Computed values

According to r2SCAN, KAsF6 (space group R-3m) (remark: has imaginary modes; without LO-TO splitting) has a highest optical phonon frequency at Γ of 679 1/cm. Measurements on KAsF6 (R-3) find a highest zone-centre phonon of 703 cm⁻¹ (powder, infrared absorption).

According to r2SCAN, KAlSe2 (space group I-42d) (P = 8 GPa) has an average volume per atom of 23 Å³/atom.

According to r2SCAN, La5Sn3As (space group P63/mcm) has a product of resistivity and electron mean free path along the least favourable axis of 461 ×10⁻¹⁶ Ω m².

According to r2SCAN+U+rVV10, Na3Tl3CoBr8 (space group R-3m) has a spacing between the uppermost valence band and the next one of like spin of 0.28 eV.

According to r2SCAN, LuNi5 (space group P6/mmm) has a real part ε_1 of the complex permittivity for 633 nm light of -6.2 and an ε″(633 nm) of 21.

At the r2SCAN level, Ba(ClO3)2 (space group Fdd2) shows an energy separation between the two highest valence bands of 0.00 eV.

At the r2SCAN+U level, the (011) surface of Cr2TiO5 (space group Cmcm) shows a surface formation energy of 1.2 J m⁻².

At the r2SCAN level, Sr2OsH6 (space group Fm-3m) (T/K = 300) shows a lattice contribution to the thermal conductivity of 14 W m⁻¹ K⁻¹, a k_L (no isotope scattering) of 14 W m⁻¹ K⁻¹, a lattice thermal conductivity including grain-boundary scattering (100 nm grains) of 8.6 W m⁻¹ K⁻¹ and an isochoric volumetric heat capacity of 1.69 MJ/(m³ K).

At the r2SCAN+rVV10 with HSE06 band edges level, the point defect Li_i in CuC2N3 (space group Cmcm) (μ_i fixed by the host's decomposition phases) (remark: further charges may be stable) shows a formation energy (E_F = E_g/2) of 0.51 eV.

At the r2SCAN level, Ni2PtIn (space group I4/mmm) shows a lightness (L*) of 81, an a* coordinate in CIELAB color space of 0.00, a yellowness (b*) of 9 and a C* value in CIELAB color space of 9.

At the PBEsol level, Mo2BC (space group Cmcm) shows an isotropic shear modulus of 200 GPa, an E (polycrystalline average) of 502 GPa, an isotropic Poisson ratio ν of 0.254, a stiffness matrix element C11 of 560 GPa, a stiffness matrix element C12 of 217 GPa and a stiffness matrix element C13 of 235 GPa. Experimentally, it has a Young's modulus of 460 GPa (orthorhombic).

According to r2SCAN, YNbNi10 (space group Pmmm) has a product of resistivity and electron mean free path along the least favourable axis of 19.3 ×10⁻¹⁶ Ω m² and a current spin polarisation P of 1 %.

According to r2SCAN with spin–orbit coupling, Sr2CaAsN (space group Imma) has a VB spin splitting of 0.00 meV, a linear spin-splitting coefficient for holes of 0.00 eV Å, a CB spin splitting of 0.00 meV and a conduction band spin splitting parameter α_c of 0.00 eV Å.

According to HSE06, MgSiF6 (space group R-3) (remark: without LO-TO splitting) has a highest optical phonon frequency at Γ of 742 1/cm.

At the r2SCAN+rVV10 shifted to the HSE06 gap level, RbNdMnTe3 (space group Cmcm) shows a refractive index n (λ → ∞) of 2.55, a clamped-ion dielectric permittivity ε(∞) of 6.48, an index of refraction n for 589 nm light of 2.95, a Δn (long-wavelength limit) of 0.225, a birefringence (λ = 589 nm) of 0.464 and an optical absorption edge at 1 μm⁻¹ (direct transitions only) of 2.33 eV.

According to r2SCAN, of the electrons alone, at long wavelengths, CaMg5Ta2O2N6 (space group Imm2) has an optical anisotropy Δn of 0.239 and a n of 2.593.

According to r2SCAN+U, the (40-1) surface of Fe3RhO6 (space group Cm) (remark: may be polar) has a surface formation energy of 1.1 J m⁻².

According to r2SCAN, Co4SnS8 (space group F-43m) has a peak electromechanical coupling k² of the shear thickness mode of 0.0 %, a maximum e_31,f of a clamped film of 0.05 C m⁻² and a highest figure of merit for piezoelectric energy harvesting of 0.02 GPa.

According to r2SCAN, Ti5CoAs2 (space group I4/mcm) has a ΔE_f of -0.7 eV per atom.

At the r2SCAN level, Mn2Pd9Bi (space group P4/mmm) shows an average atomic basin volume of manganese from Bader analysis of 11.0 Å3, an average atomic basin volume of palladium from Bader analysis of 16.4 Å3 and an average atomic basin volume of bismuth from Bader analysis of 18.2 Å3.

According to r2SCAN+rVV10, the (001) surface of Pr6RuBr10 (space group P-1) (terminated by Br over Br, Br and Pr, from the bulk band edges) (remark: 4f levels left out) has a surface EA of 3.7 eV.

According to WC, HfSnO4 (space group I41/amd) has a minimum optical phonon frequency ω_min at the Γ point (imaginary modes negative) of -46.87 1/cm.

According to HSE06 with spin–orbit coupling, holes in SrNH (space group Pnma) has an absolute Seebeck coefficient S(T = 300 K) at doping level N = 1e+18 cm⁻³ of 514 μV/K, an absolute Seebeck coefficient S(T = 300 K) at doping level N = 1e+19 cm⁻³ of 321 μV/K, an absolute Seebeck coefficient S(T = 300 K) at doping level N = 1e+20 cm⁻³ of 160 μV/K and an absolute Seebeck coefficient S(T = 300 K) at doping level N = 1e+21 cm⁻³ of 75 μV/K.

According to r2SCAN, MnCo5Ge3 (space group P63/mcm) has a density of 8.84 g cm⁻³, an E_hull (compound itself excluded from the hull) of 149 meV atom⁻¹, an atomisation energy per atom of 4.30 eV per atom and a N(E_F) of 0.39 per eV per atom.

At the LDA level, KRbLaBiSe4 (space group P2/m) (remark: doubtful: it includes the strain energy of another functional's geometry) shows an enthalpy of mixing ΔH_mix from the P2/m end members Rb2LaBiSe4 and K2LaBiSe4 of 6.684 meV atom⁻¹.

At the r2SCAN level, NiSi2 on Si(001) shows an interface energy E_int of 0.50 J m⁻².

At the r2SCAN level, TiAl2Ge (space group I4/mmm) shows a ħω_p of 3.44 eV, a root-mean-square Fermi velocity of 3.93 ×10⁵ m/s, a product of resistivity and mean free path of 18.0 ×10⁻¹⁶ Ω m², a plasma frequency along the direction where it is lowest of 3.29 eV, a Drude plasma energy (maximum over directions) of 3.72 eV and a ρλ product along the best axis of 16.5 ×10⁻¹⁶ Ω m².

According to G₀W₀@HSE06, Cu2MgO4 (space group Fd-3m) (start: HSE06) has a G₀W₀(HSE06) fundamental gap of 2.59 eV, a G0W0/HSE06 lowest spin-allowed direct bandgap of 3.13 eV, an exchange splitting of the conduction band minimum from G0W0 on top of HSE06 of 3.35 eV and an energy separation between spin-up and spin-down valence band maxima from one-shot GW on HSE06 of 0.21 eV.

At the r2SCAN+rVV10 with HSE06 band edges level, the point defect O_i in orthorhombic MoO3 shows a (2+/1+) CTL above the VBM of 0.08 eV, a (2+/1+) CTL below the CBM of 3.20 eV, a (1+/0) CTL above the VBM of 1.74 eV, a donor ionization energy (1+/0) of 1.53 eV, a (0/2−) CTL above the VBM of 2.81 eV and a (0/2−) CTL below the CBM of 0.46 eV.

According to PBEsol, Ba2IrZnO6 (space group Fm-3m) (at 3 GPa) (remark: not the ground state) has a spin polarization around the Fermi energy of 33.40 %.

At the r2SCAN level, LuAgSn (space group P-62m) shows a ρ_a(300 K) of 68 micro-ohm cm and a resistivity ρ_c at T = 300 K of 27 micro-ohm cm.

According to HISS, NbRh3 (space group Pm-3m) has a near-Fermi-level density of states (DOS, window half-width ≈ 0.4 eV) of 0.344 states/eV per atom.